DFT results

chalcopyrite AgInTe₂, element: Ag
functional: PET-OMAD, harmonic (on a structure that the potential relaxed and DFT didn't)
upper edge divided by lower edge of the lowest-frequency gap in the phonon spectrum computed with a machine-learning force field (1 without a gap): 1.11
zero-point energy from a machine-learned potential: 19.3 meV/atom
vibrational entropy at 298 K from a machine-learning potential: 187.6 J/(mol K)
harmonic heat capacity at 298 K by a learned potential: 97.2 J/(mol K)
silver phonon band centre from a machine-learned interatomic potential: 84 1/cm
single-axis rms vibrational amplitude of silver at 298 K with a machine learning interatomic potential: 0.167 Å

B1 FLi
functional: DFT (PBEsol)
average linear thermal expansion coefficient at 300 K: 31.19 ppm/K
Grüneisen parameter at 300 K: 1.676
C_p at 300 K: 42.16 J/(mol K)
entropy at 298.15 K: 34.90 J/(mol K)
observed: linear thermal expansion coefficient 32.7 10⁻⁶/K (NaCl structure, 300 K, X-ray), Grüneisen parameter 1.64 (NaCl structure, 298 K, thermodynamic), heat capacity 40.2 J/(mol K) (300 K), standard entropy 35.6 J/(mol K) (cubic, 298 K)

Al₄Tb [Imma]
functional: PBEsol, quasi-harmonic to first order, at constant pressure, with the electrons' part, if any
molar heat capacity C_p at 300 K using the PBEsol functional: 117.0 J/(mol K)

rock-salt PbTe [Fm-3m]
functional: DFT (PBEsol)
average linear thermal expansion coefficient at 300 K: 18.51 ppm/K
Grüneisen parameter at 300 K: 2.062
C_p at 300 K: 51.06 J/(mol K)
entropy at 298.15 K: 109.16 J/(mol K)
observed: linear thermal expansion coefficient 19.6 10⁻⁶/K (300 K, X-ray diffraction), Grüneisen parameter 2.03 (rocksalt, X-ray diffraction), heat capacity 50.5 J/(mol K) (298 K), standard entropy 110 J/(mol K) (298.15 K, evaluated compilation)

rock-salt HfN [Fm3̄m], under 6 GPa
functional: DFT (PBEsol)
average linear thermal expansion coefficient at 300 K: 5.427 ppm/K
Grüneisen parameter at 300 K: 1.779
C_p at 300 K: 39.40 J/(mol K)
entropy at 298.15 K: 42.82 J/(mol K)
observed: HfN (Fm-3m) at ambient pressure: heat capacity 40.4 J/(mol K), standard entropy 45 J/(mol K) (298 K); HfN (fcc, Fm-3m) at ambient pressure: linear thermal expansion coefficient 6.9 10⁻⁶/K

Ga₄Zn [P4/mcc]
functional: a learned potential, harmonic, on a structure that the potential relaxed and DFT didn't
upper edge divided by lower edge of the lowest-frequency gap in the phonon spectrum computed with a machine-learning force field (1 without a gap): 1
zero-point energy from a machine-learned potential: 18.2 meV/atom
vibrational entropy at 298 K from a machine-learning potential: 236.5 J/(mol K)

RbGaH2 [Cmcm]
functional: a learned potential, harmonic, at constant volume, on a structure that the potential relaxed and DFT didn't
harmonic heat capacity at 298 K by a learned potential: 65.2 J/(mol K)

F₃Mn [C2/m]
functional: PET-OMat, harmonic (on a structure that the potential relaxed and DFT didn't)
upper edge divided by lower edge of the lowest-frequency gap in the phonon spectrum computed with a machine-learning force field (1 without a gap): 1.06
zero-point energy from a machine-learned potential: 51.1 meV/atom
vibrational entropy at 298 K from a machine-learning potential: 100.4 J/(mol K)
harmonic heat capacity at 298 K by a learned potential: 84.0 J/(mol K)
observed: F3Mn (C2/c): standard entropy 97.1 J/(mol K) (298 K), heat capacity 91 J/(mol K) (298 K)

BEr₂Pd₆ [Fm3̄m]
functional: PBEsol, quasi-harmonic to first order, at constant pressure, with the electrons' part, if any
molar heat capacity C_p at 300 K using the PBEsol functional: 215.1 J/(mol K)

BaMg₂Sb₂ [P3̄m1]
functional: DFT (PBEsol)
lowest Γ-point phonon frequency excluding acoustic modes (imaginary reported as negative): 69.93 1/cm
average linear thermal expansion coefficient at 300 K: 13.35 ppm/K
linear thermal expansion coefficient perpendicular to the c axis at 300 K: 11.77 ppm/K
α_c at 300 K: 16.53 ppm/K
Grüneisen parameter at 300 K: 1.263
C_p at 300 K: 121.15 J/(mol K)

Al4As3Sb [I-42m]
functional: DFT (PBEsol)
lowest Γ-point phonon frequency excluding acoustic modes (imaginary reported as negative): 81.20 1/cm
average linear thermal expansion coefficient at 300 K: 3.500 ppm/K
Grüneisen parameter at 300 K: 0.462
C_p at 300 K: 178.56 J/(mol K)
entropy at 298.15 K: 235.04 J/(mol K)

LaN [P6₃mc]
functional: PET-OMat, harmonic, on a structure that the potential relaxed and DFT didn't
upper edge divided by lower edge of the lowest-frequency gap in the phonon spectrum computed with a machine-learning force field (1 without a gap): 1.38
zero-point energy from a machine-learned potential: 43.5 meV/atom
vibrational entropy at 298 K from a machine-learning potential: 57.6 J/(mol K)
observed: LaN (cubic, Fm-3m): standard entropy 60.5 J/(mol K) (298 K)